Simulation summary

crystal; symmetry; method; volume [Å³/atom]; observed
Mo3Se4; R-3, rhombohedral; r2SCAN+rVV10; 21.4; volume 21.06 Å³/atom (diffraction)